compound; space group; case; theory; remark; result; experiment
Mg3Pd4Ga2; No. 164; -; r2SCAN; -; "real relative permittivity (n² − k²) at 633 nm -7.7; imaginary permittivity ε″ at 633 nm 5.9"; -
Lu2W3O12; Pbcn; -; r2SCAN; -; volume 20 A^3/atom; -
Sc6Si2C; No. 225; -; r2SCAN; -; electronic density of states near the Fermi level (within about 0.4 eV) 0.887 states/eV per atom; -
YIn2ScN4; No. 6; on the lattice of YIn2GaN4; PBEsol; -; lowest q = 0 optical phonon frequency ν_opt (minus sign if imaginary) 76.87 cm^-1; -
CaZrTeO6; No. 163; -; HSE06; -; theoretical energy band gap 5.0 eV; -
α-Al4SiC4; -; C-on-Si antisite defect; r2SCAN with HSE06 band edges; -; "ZPL position for electron capture by a center of charge +1 1.51 eV; reorganization energy for electron capture by the q = +1 defect 0.76 eV; mean phonon energy ħω for electron capture at q = +1 57 meV; lower limit on the Huang–Rhys factor for electron capture by a center of charge +1 13.4; classical electron capture barrier for charge state +1 0.19 eV; emission peak energy for radiative electron capture in charge state +1 0.75 eV"; -
ordered Hg0.5Zn0.5Se; No. 122; (110) surface, 8.3 Å film; HLE16; -; theoretical energy band gap 1.9 eV; -
AlNbO4; I-4m2; +1% biaxial strain in the (001) plane; r2SCAN; -; "lowest q = 0 optical phonon frequency ν_opt (minus sign if imaginary) 162.1 cm^-1; average lattice thermal conductivity at room temperature 14.01 W m⁻¹ K⁻¹; basal-plane (⊥ c) lattice thermal conductivity at room temperature 16.39 W m⁻¹ K⁻¹; c-axis κ_lat at room temperature 9.258 W m⁻¹ K⁻¹; average κL at room temperature (isotopically pure) 14.02 W m⁻¹ K⁻¹"; unstrained AlNbO4 (C2/m): thermal conductivity = 2 W/(m K) (polycrystal, 90.6% dense, 298 K, laser flash with DSC heat capacity)
Ca4CuGa; I422; -; r2SCAN; -; "real relative permittivity (n² − k²) at 633 nm -11; imaginary permittivity ε″ at 633 nm 7.9"; -
ZrVNb2N4; No. 25; -; PBEsol; without LO-TO splitting; highest Γ-point phonon frequency 694 cm^-1; -
ordered Hf0.5Ti0.5Ni; No. 166; -; r2SCAN; -; "5d orbital population per Hf atom (occupied states) 3.2; Hf 5d-band center vs. EF (occupied states) -2.52 eV; 3d orbital population per Ti atom (occupied states) 2.9; Ti 3d-band center vs. EF (occupied states) -2.22 eV; 3d orbital population per Ni atom (occupied states) 8.8; Ni 3d-band center vs. EF (occupied states) -2.51 eV"; -
Ta2RuAl3; No. 194; -; PBEsol; -; "electronic density of states near the Fermi level (within about 0.4 eV) 0.638 states/eV per atom; Voigt–Reuss–Hill shear modulus 104.8 GPa; Hill-averaged Young's modulus 265.9 GPa; elastic stiffness c11 317.4 GPa; elastic stiffness c12 119.2 GPa; elastic stiffness c13 132.6 GPa"; -
Ho2Si4CN6; No. 14; -; r2SCAN; -; me* 1.70 m_0; -
niobium iron antimonide half-Heusler; -; holes; r2SCAN+SOC; The undoped crystal's own electrons and holes change the coefficient by 10 μV/K or more up to 10¹⁸ per cm³ at 600 K and up to 10¹⁹ at 900 K, and the second set's often at heavier doping and lower temperature too. Those values, of which some even have their sign reversed, hang on the gap, and on giving electrons and holes the same relaxation time. HSE06 gives these bands a gap of 1.25 eV; "600 K Seebeck coefficient when doped to 1e+18 carriers per cubic centimeter 692 μV/K; 600 K Seebeck coefficient when doped to 1e+19 carriers per cubic centimeter 568 μV/K; 600 K Seebeck coefficient when doped to 1e+20 carriers per cubic centimeter 371 μV/K; 600 K Seebeck coefficient when doped to 1e+21 carriers per cubic centimeter 184 μV/K"; -
GdBe13; No. 226; (100) surface, terminated by 2 Be, with 2 Be and 5 Be beneath; r2SCAN; -; vacuum work function 5.0 eV; -
C8H6N2S6; No. 14; -; r2SCAN+rVV10; -; "2p orbital population per C atom (occupied states) 2.6; band center ε_2p − E_VBM of occupied C states -5.83 eV; 1s orbital population per H atom (occupied states) 0.6; band center ε_1s − E_VBM of occupied H states -5.63 eV; 2p orbital population per N atom (occupied states) 3.0; band center ε_2p − E_VBM of occupied N states -6.53 eV"; -